Simulation summary

r²SCAN predicts that BaAg2GeS4 (space group I-42m) has a hole mass in the heaviest direction of 0.90 mₑ, a holes' distance to the next band at their edge of 1.49 eV, an electrons' least distance to the next band, among the states near their edge of 1.94 eV, a holes' least distance to the next band, among the states near their edge of 1.32 eV, a distance from the electrons' edge to the other spin's of 0.00 eV and a distance from the holes' edge to the other spin's of 0.00 eV.
r²SCAN gives Mg$_2$Rh$_5$H$_{13}$ (space group P4/mmm, tetragonal) a density of 5.41 g/cm³, a cohesive energy of 3.16 eV/atom and a states at Fermi level of 0.14 per eV per atom.
GGA-PBE predicts that Sr3AsBr3 (space group Pm-3m, #221) has a density of 3.86 g/cm³, an energy above competing phases of -66 meV/atom and a cohesive energy of 3.55 eV/atom.
r2SCAN+U gives Co$_2$P$_3$O$_{10}$ (space group P2$_1$, monoclinic) a largest atomic moment of 2.98 μB, a magnetisation of 0.00 T and a lead of parallel spins over the best other order of -7 meV per magnetic atom.
r2SCAN+rVV10 predicts that YCr2NbS6 (space group R-3) has a calculated band gap of 0.17 eV.
r2SCAN, from the optical spectrum predicts that Ba$_2$AcNb$_7$O$_{17}$ (space group P2/m, monoclinic) (wavelength: 555, thickness: 200) has a plasma energy of the free electrons of 2.28 eV.
In experiments on MgCr2O4 (Fd-3m), the band gap is 3.47 eV (nanostructure, UV-vis absorbance). PBEsol+DMFT at 600 K, paramagnetic predicts that CaTi2O4-type magnesium chromite has a largest instantaneous local moment along one axis by DMFT of 3.04 μB, a paramagnet's largest lasting local moment along one axis by DMFT of 2.9 μB and a gap of the paramagnet by DMFT of 2.3 eV.
rev-vdW-DF2 predicts that a 2D slab of BiSbSe$_3$ has an ionization energy of 5.85 eV.
r²SCAN predicts that NiGaGe (space group F$\bar{4}$3m, cubic) has a volume of 14.8 Å³/atom.
LDA gives Y$_3$AgIr$_2$ (space group P$\bar{3}$m1, trigonal) a volume of 19.7 Å³/atom.
r²SCAN gives BaMgTi$_2$O$_6$ (space group R3, rhombohedral) a net moment of 0.00 μB/atom.
PBEsol on HSE06 bands + SOC predicts that B1 magnesium sulfide (+4.5% shear strain between [110] and [001]) has an electron mobility at 300 K (mean over directions) of 136.5 cm²/(V s) and a hole mobility at 300 K (mean over directions) of 35.27 cm²/(V s).